{"compound": "antifluorite sodium oxide", "method": "rev-vdW-DF2", "density [g/cm³]": 2.41, "energy above the convex hull of competing phases [meV per atom]": -363, "experimental value": "density 2.36 g/cm³"}
{"compound": "sodium cyanate (NaOCN)", "space_group": "#160", "method": "optB86b-vdW", "volume [Å³/atom]": 14.1, "experimental value": "volume 13.93 Å³/atom (diffraction)"}
{"compound": "layered LiCoO2", "space_group": "R-3m", "system": "-0.75% biaxial strain in the (0001) plane", "method": "GGA-PBE", "calculated VBM–CBM gap [eV]": 1.15}
{"compound": "aluminum hydride (AlH₃)", "space_group": "#167", "system": "+0.75% biaxial strain in the (0001) plane", "method": "revPBE", "calculated minimum direct energy gap [eV]": 2.785, "experimental value": "unstrained AlH3 (R-3c): optical gap 3.72 eV (powder, UV-vis diffuse reflectance absorption edge)"}
{"compound": "Hf₂Au", "space_group": "#139", "system": "+1.6% biaxial strain in the (001) plane", "method": "GGA-PBEsol", "lattice parameter a [Å]": 3.257, "unit-cell parameter c [Å]": 11.33, "density [g/cm³]": 15.31, "average distance from each atom to its closest neighbor [Å]": 2.943, "shortest Hf–neighbor distance in the first coordination shell [Å]": 2.943, "maximum distance from Hf to its first-shell neighbors [Å]": 3.257, "experimental value": "unstrained Hf2Au (C11b, I4/mmm): a = 3.231, c = 11.606 Å"}
{"compound": "inverse perovskite Ba₃PbO", "method": "GGA-PBEsol", "volume [Å³/atom]": 31.7, "experimental value": "volume 32.54 Å³/atom (diffraction)"}
{"compound": "GaBP₂", "space_group": "#115", "method": "PET-MAD-S 1.6 (machine-learned potential)", "C44 [GPa]": 104.8, "isotropic Poisson ratio (VRH)": 0.207, "hardness (Vickers, empirical estimate) [GPa]": 12.86, "aggregate compressional wave velocity VP [km s⁻¹]": 7.799, "transverse acoustic velocity vT in polycrystalline form [km s⁻¹]": 4.738, "Debye temperature derived from elastic moduli [K]": 623.9}
{"compound": "wurtzite boron phosphide", "space_group": "#186", "method": "GGA-PBE", "volume [Å³/atom]": 11.8, "experimental value": "BP (F-43m): volume 11.77 Å³/atom (diffraction)"}
{"compound": "Ni6GeSi", "space_group": "P4/mmm", "system": "neutral Ni-on-Ge antisite, 32-atom cell, from the pure elements", "method": "GGA-PBEsol", "formation energy [eV]": 1.95}
{"compound": "potassium phosphide (K₃P)", "space_group": "#194", "method": "an optimally tuned hybrid (PBE-based)", "calculated Eg,dir − Eg,fund (OT hybrid functional) [eV]": 0.06, "SR exact-exchange weight from optimal tuning [%]": 24.9, "spread Ω of the Wannier function used in the optimal tuning [Å²]": 3.64}
{"compound": "ScRe₄Si₂", "space_group": "#136", "method": "GGA-PBEsol", "density [g/cm³]": 13.10, "density of states at the Fermi level [per eV per atom]": 0.50}
{"compound": "Cr₂F₉", "space_group": "#1", "method": "r²SCANh", "volume [Å³/atom]": 12.6}